Calculated properties

| compound | symmetry | case | functional | volume per atom [Å³ per atom] | experiment |
|---|---|---|---|---|---|
| Ca2Ti2SnO8 | C2/m | +1.5% uniaxial strain along [001] | MACE-MPA-0+D3(BJ) (machine-learned potential) | 13 | - |
| Ag2TeBr6 | R-3 | - | PET-MAD-S 1.6+D3(BJ) (machine-learned potential) | 29 | - |
| NbMnRuSi | F-43m | - | r2SCAN | 13 | - |
| monoclinic CuF2 | P21/c | - | r2SCAN | 11 | volume = 11.57 Å³/atom (diffraction) |
| Zr3C2 | R-3m | - | MACE-MPA-0 (machine-learned potential) | 16 | - |
| Ba2AuP | Fm-3m | - | HSE06 | 31 | - |
| Li2GdScF8 | I-4 | - | r2SCAN | 11 | - |
| La2AgAu4Si3 | P-4m2 | - | r2SCAN | 20 | - |